Values from experiment

[measured] KH2PO4 (tetragonal, I-42d, Z = 4, 298 K): unit cell volume = 387 Å³
[measured] Na2Ca2C3O9 (Amm2, 32 atoms per cell, diffraction): unit cell volume = 387.9 Å³
[measured] Dy4InNi2Ge4 (C2/m, Z = 2, 293 K, diffraction): unit cell volume = 433.2 Å³
[measured] MnF3 (C2/c, Z = 4, diffraction): unit cell volume = 200.8 Å³